DFT results

Crystal	Space group	System	Method	Remark	Result	expt.
elpasolite Cs2KAlF6	Fm-3m	-	HSE	-	calculated direct band gap 9.20 eV	-
Ca12Mg2Cu5	Imm2, No. 44	-	r²SCAN	-	heat of formation 0.0 eV per atom	-
NbAlC	P4/nmm, No. 129	-	r²SCAN	-	product of resistivity and electron mean free path along the c direction 13.72 10⁻¹⁶ Ω m²	-
CsSrTaO4	P212121	-	r²SCAN	-	density 5.96 g cm⁻³; E_compound − E_competing phases 67 meV/atom; cohesive energy per atom 6.02 eV per atom	-
YTeCl	P21/m, No. 11	-	derived from perturbation theory for the dielectric response (r2SCAN)	-	difference between the two highest principal refractive indices 0.217	-
Zn2NI	Pnma, No. 62	-	TASK	-	calculated bandgap 3.1 eV	-
3R-WS2	R3m, No. 160	ultrathin sheet, 4-layer stack	PBE+D3(BJ)	-	energy of cleavage 0.6 J m-2	-
Nb2FeC	P63/mmc	no spin	r²SCAN	-	heat of formation 0.0 eV per atom	-
RbAuZn2	R-3m, No. 166	-	r²SCAN	-	atomic volume 27 Å3/atom	-
K4Na5Lu9O18	C2/m, No. 12	-	r²SCAN	-	atomic volume 14 Å3/atom	-
Pb2GaNbO6	Amm2, No. 38	-	HSE	-	calculated bandgap 3.2 eV	-
2H-ScCuO2	P63/mmc	-	GGA-PBEsol	doubtful	hole effective mass (harmonic mean over directions) 1.999 mₑ	-
Ti2GeO6	C2, No. 5	-	HSE	-	heat of formation -2.7 eV per atom	-
TiSi2C3	I-4m2, No. 119	(001) biaxial strain, ε = +1%	GGA-PBEsol	-	hole effective mass (harmonic mean over directions) 0.726 mₑ; Hill shear modulus 85.45 GPa; Young's modulus E in the Hill approximation 223.1 GPa; elastic stiffness c11 388.5 GPa; elastic stiffness c12 48.78 GPa	-
SnBiSbTe4	-	neutral Te-on-Bi antisite in a sheet, 28-atom cell	GGA-PBEsol	doubtful: the moment doesn't fit the electron count, so bands are partly filled on this k-mesh	total spin magnetic moment of the cell 0.524 μB; maximum spin magnetic moment on a single atom 0.177 μB	-
AuAlS2	R-3m, No. 166	-	G0W0 with spin-orbit coupling	-	calculated bandgap 2.7 eV	-
Cu2S	C2/c, No. 15	-	r²SCAN	-	density 5.42 g cm⁻³; E_compound − E_competing phases 62 meV/atom; cohesive energy per atom 3.74 eV per atom	Cu2S (phase not stated): cohesive energy = 3.55 eV per atom (heats of formation); Cu2S (rhombic, P21/c): density = 5.6 g/cm³ (288 to 298 K)
LiCrS2	Fd-3m, No. 227	-	r²SCAN	-	calculated direct band gap 1.74 eV	-
CaCu4MgO8	I-4	-	GGA-PBEsol	-	density 5.20 g cm⁻³	-
Li3AsO4	I-42m, No. 121	-	r²SCAN	-	density 3.20 g cm⁻³; E_compound − E_competing phases 18 meV/atom; cohesive energy per atom 4.44 eV per atom	Li3AsO4 (orthorhombic, Pnma): density = 3.07 g/cm³
Li2CoCrO4	Imma, No. 74	-	r2SCAN+U	-	calculated direct band gap 2.30 eV	-
MnSnO4	P2/c, No. 13	-	r2SCAN+rVV10	-	E(lowest non-FM order) − E(FM) -4 meV per magnetic atom	-
TiNb2Al	P4/mmm	-	LDA (VWN)	-	DOS near EF (about ±0.2 eV) 1.014 states/eV per atom; mean magnitude of the group velocity on the Fermi surface 2.695 10⁵ m/s	-
ScAg2Mg	Fm-3m, No. 225	-	revTPSS	-	heat of formation -0.3 eV per atom	-
monoclinic InSe	C2/m	sheet, 4 layers	PBE+D3(BJ)	-	electron band mass 0.28 mₑ	-
AlAg	P4/mmm, No. 123	periodic 1/1 multilayer	DFT-LDA	-	product of resistivity and electron mean free path along the c direction 8.593 10⁻¹⁶ Ω m²	-
MgFe2As2	P2/c, No. 13	-	r²SCAN	-	atomic volume 18 Å3/atom	-
beta-BaZn2As2	I4/mmm, No. 139	-	r2SCAN+rVV10	-	density 6.13 g cm⁻³; E_compound − E_competing phases 27 meV/atom; cohesive energy per atom 3.16 eV per atom	-
CeCuSn	P63/mmc, No. 194	-	GGA-PBE	-	magnetization M 0.3 μB/atom	saturation moment per atom = 0.3333 μB (in a saturating field, 5 K, VSM magnetisation at 80 kOe)
Ca4Ir7As6	Im-3m, No. 229	-	PBEsol, quasi-harmonic to first order	-	PBEsol coefficient of linear thermal expansion (CLTE) at room temperature, averaged over the three axes 10.4 10⁻⁶/K; DFT-PBEsol average linear TEC in the range 300–1000 K 10.9 10⁻⁶/K; GGA-PBEsol mean Grüneisen coefficient at room temperature 1.95; thermal pressure coefficient αK_T at room temperature (PBEsol) 4.58 MPa/K	-
Bi2TeSe2	Pnma, No. 62	-	r2SCAN+rVV10	-	magnetization M 0.0 μB/atom	-
TlPd2S3	P-3m1, No. 164	-	r²SCAN	-	heat of formation -0.5 eV per atom	-